titanium chromium carbide (TiCrC) [P-62m] was studied in DFT-r2SCAN, where its net spin moment equals 0.43 μB per atom.
ScNbFe4 intermetallic [F-43m] was studied in DFT-r2SCAN, where its net spin moment equals 1.19 μB per atom. In experiments on Sc0.5Nb0.5Fe2 (alloy, P63/mmc), the saturation moment per atom is 0.1433 μB (4 K, magnetometry).